Reported measurements

formula & method & unit cell volume \\
\hline
TcCl4 (Pbca, 40 atoms per cell, 100 K, diffraction) & experiment & 965.8 Å³, or 24.14 Å³ per atom \\
EuB4Ir4 (P42/n, Z = 2, diffraction) & experiment & 231 Å³, or 12.84 Å³ per atom \\
Mn3CoSi (P213, Z = 4) & experiment & 245.3 Å³, or 12.27 Å³ per atom \\
HfV2 (Fd-3m, Z = 8, diffraction) & experiment & 397.1 Å³, or 16.54 Å³ per atom \\
Tl2O3 (D5_3 (bixbyite type), Ia-3, Z = 16) & experiment & 1181 Å³, or 14.76 Å³ per atom \\
NpPdSn (P-62m, Z = 3, single crystal, single-crystal X-ray diffraction) & experiment & 199.9 Å³, or 22.21 Å³ per atom \\
(NH4)2NaGaF6 (Fm-3m, 72 atoms per cell, X-ray diffraction) & experiment & 603.4 Å³, or 8.38 Å³ per atom \\
NaDySe2 (NaFeO2 type, R-3m, hexagonal axes, Z = 3) & experiment & 306.8 Å³, or 25.57 Å³ per atom \\
CuAg3S2 (I41/amd, Z = 8, diffraction) & experiment & 883.9 Å³, or 18.41 Å³ per atom \\
LuCuSn (P63mc, 6 atoms per cell, powder and single-crystal XRD) & experiment & 122.4 Å³, or 20.39 Å³ per atom \\
UGeSe (UGeTe type, I4/mmm, Z = 4) & experiment & 262.3 Å³, or 21.86 Å³ per atom \\
H4C6BrNO (P21/c, Z = 4, 290 K, diffraction) & experiment & 651.3 Å³, or 12.52 Å³ per atom \\
Ca2Cu6P5 (tetragonal, single and double Cu-P layers, I4/mmm, 26 atoms per cell, 300 K, powder XRD) & experiment & 398 Å³, or 15.31 Å³ per atom \\
NaN3 (R-3m, hexagonal axes, 12 atoms per cell, diffraction) & experiment & 175.3 Å³, or 14.60 Å³ per atom \\
PbFBr (PbFCl type, P4/nmm, 6 atoms per cell) & experiment & 132.6 Å³, or 22.10 Å³ per atom \\
K2ReCl6 (K2PtCl6 type, Fm-3m, 36 atoms per cell) & experiment & 939.8 Å³, or 26.11 Å³ per atom \\
YMnO3 (hexagonal, P63cm, Z = 6) & experiment & 374.5 Å³, or 12.48 Å³ per atom \\
ZnBr2 (I41/acd, Z = 32, diffraction) & experiment & 2824 Å³, or 29.42 Å³ per atom \\
NaH2N (Fddd, 64 atoms per cell, diffraction) & experiment & 754.3 Å³, or 11.79 Å³ per atom \\
N (β, hexagonal, P63/mmc, 4 atoms per cell, 35 K) & experiment & 94.23 Å³, or 23.56 Å³ per atom \\
KCa(FeAs)4 (P4/mmm, 10 atoms per cell, 295 K, X-ray diffraction) & experiment & 192.6 Å³, or 19.26 Å³ per atom \\
Ba2YSbO6 (Fm-3m, 40 atoms per cell) & experiment & 593.3 Å³, or 14.83 Å³ per atom \\
K2OsO2Cl4 (tetragonal, I4/mmm, Z = 2, X-ray diffraction) & experiment & 427.7 Å³, or 23.76 Å³ per atom \\
CaNiGe2 (Cmcm, Z = 4, single crystal, single-crystal X-ray diffraction) & experiment & 297.2 Å³, or 18.57 Å³ per atom \\